First-principles data

When TlHgCl2 in I4/mmm, tetragonal is calculated with HSE, the calculated smallest direct band-gap energy Eg,dir is 3.27 eV.
We ran PET-OMat-S (machine-learned potential) on AuGaO2 in R-3m, rhombohedral and found that its wavenumber of the lowest-lying optical phonon at the Brillouin zone centre (negative if imaginary) is 95.67 cm^-1.
When ordered ZnS0.5Te0.5 in P-4m2, tetragonal (+3.6% equibiaxial strain in (001)) is calculated with Stillinger-Weber (force field), the E_strain is 21.60 meV/atom and the mean in-plane stress (negative in compression) is 3.662 GPa.
When FeNb2S4 in Pc, monoclinic is calculated with r2SCAN+rVV10, the total magnetic moment per atom is 0.0 μ_B/atom.
We ran r²SCAN on Hf2Fe3Si in P6_3/mmc, hexagonal and found that its enthalpy of formation is -0.5 eV per atom.
We ran GGA-PBEsol on zinc blende beryllium sulphide (under uniaxial strain of +1% in the [110] direction) and found that its Voigt–Reuss–Hill shear modulus is 65.80 GPa, its isotropic Young's modulus in the Voigt–Reuss–Hill (VRH) scheme is 160.5 GPa, its E_strain is 0.643 meV/atom, its uniaxial stress (tension positive) is 1.641 GPa and its Poisson's ratio (Voigt–Reuss–Hill average) is 0.220.
As measured, PbS0.5Se0.5 (alloy, Fm-3m) has a band gap of 0.33 eV (300 K). When Pb2SSe in Pmn21 is calculated with rSCAN, the calculated direct gap Eg,dir is 0.498 eV.
We ran GGA-PBEsol on InGaPSb in P4mm and found that its Debye temperature from elastic constants is 176.5 K.
We ran WC on rhombohedral antimony (+1% equibiaxial strain in (10-10)) (remark: doubtful) and found that its average DOS within approximately ±0.2 eV of the Fermi level is 0.081 states/eV per atom.
We ran SevenNet-l3i5 (machine-learned potential) on BAlN2 in P-4m2, tetragonal and found that its volume per atom is 8 Å³ per atom.
When CuAu-ordered GaAlAs2 in P-4m2 is calculated with RPBE, the calculated band gap is 0.9 eV.
We ran r²SCAN on EuTiTaO6 in P312, trigonal and found that its ρ is 6.86 g/cm³, its formation energy with respect to competing phases is 38 meV/atom and its E_coh is 6.79 eV per atom.
When NaCu4Te3 in P-6m2, hexagonal is calculated with r²SCAN, the ρ is 6.20 g/cm³, the formation energy with respect to competing phases is 18 meV/atom, the E_coh is 3.20 eV per atom and the electronic density of states at the Fermi level N(EF) is 0.41 per eV per atom.
We ran GGA-PBEsol on Sm7Cd6Si2 in Cmmm, orthorhombic and found that its f → unoccupied band transition energy within Hubbard-I is 5.3 eV.
We ran r2SCAN+U on NaFeCrO5 in C2/c, monoclinic and found that its total magnetic moment per atom is 0.0 μ_B/atom.
We ran r2SCAN, of the electrons alone, at long wavelengths on Rb2CaHfO4 in P2/c, monoclinic and found that its RI is 1.849 and its birefringence is 0.074.
We ran r²SCAN on Pa2O3N in P-4m2, tetragonal and found that its enthalpy of formation is -3.4 eV per atom.
We ran r²SCAN on A15 Nb3Ir and found that its intrinsic resistivity at 300 K is 30 μΩ cm.
We ran anisotropic Eliashberg theory in PBEsol on BaMgHg in P4/nmm, tetragonal and found that its Tc (aniso. Eliashberg) is 0.3 K.
When ordered Sc0.5In0.25Al0.25N in R3m, rhombohedral is calculated with GGA-PBE, the enthalpy of formation is -1.1 eV per atom.
We ran GGA-PBEsol on AlB5N6 in P31m and found that its ρ is 3.486 g/cm³, its nearest-neighbor distance averaged over all atoms is 1.588 Å, its lattice constant a is 4.592 Å, its unit-cell edge length c is 4.305 Å, its mean bond length at the Al site for 4-fold coordination is 1.834 Å and its mean bond length at the B site for 4-fold coordination is 1.585 Å.
Experimentally, CdSe (P63mc) has a volume of 28.05 Å³/atom (diffraction). When zinc-blende CdSe in F-43m is calculated with GGA-PBEsol, the volume per atom is 28 Å³ per atom.
When HfNi2Ga in Fm-3m is calculated with LDA, the average DOS within approximately ±0.2 eV of the Fermi level is 0.689 states/eV per atom and the Fermi velocity averaged over the Fermi surface is 3.680 10⁵ m/s.
When KCr3O8 in C2/m, monoclinic (transition: Néel) is calculated with r2SCAN linear response, the paramagnetic Curie temperature θp from linear-response theory is -32 K.
We ran a learned potential, which relaxed it where DFT didn't on GdMg8Ru in P4/mmm, tetragonal and found that its V (MLIP-relaxed) is 22.12 Å³ per atom, its formation energy (MLIP relaxation, no DFT) is -0.023 eV per atom and its ML-potential energy above competing phases at the potential's own optimised structure is 36 meV/atom.
When sodium lanthanum titanate (NaLaTi2O6) in I-42m, tetragonal (+1.5% shear deformation between [110] and [001]) is calculated with GGA-PBEsol (remark: doubtful: the cells may differ in a second way, such as a distortion that only some of them made, so their differences needn't come from the stated change), the harmonic mean of the directional hole effective masses is 1.851 m0, the E_strain is 0.070 meV/atom and the shear stress is 1.463 GPa.
When the neutral point defect V_Sc in ordered Sc0.5Al0.5N in C2/m, monoclinic (+1% biaxial strain in the (11-20) plane (cubic {110}), 36-atom supercell) is calculated with GGA-PBE, the mean radial shift ⟨Δr⟩ of the defect's first neighbours (negative if inward) is 0.096 Å and the displacement d_max of the most displaced host atom is 0.117 Å.
We ran r2SCAN+U on MnCrGeO6 in C2/m, monoclinic and found that its ρ is 5.43 g/cm³.
When RuAgCu2 in P3m1, trigonal is calculated with r²SCAN, the enthalpy of formation is 0.3 eV per atom.
We ran r²SCAN on MgN2 in I4/mmm, tetragonal and found that its ρ is 2.92 g/cm³, its formation energy with respect to competing phases is 705 meV/atom, its E_coh is 3.58 eV per atom and its electronic density of states at the Fermi level N(EF) is 0.41 per eV per atom.
We ran r²SCAN on Hf2TiC3 in P-3m1, trigonal and found that its wavenumber of the lowest-lying optical phonon at the Brillouin zone centre (negative if imaginary) is 120.5 cm^-1.
When Eu2BN2Br in Pnnm, orthorhombic is calculated with r²SCAN, the calculated band gap is 0.4 eV.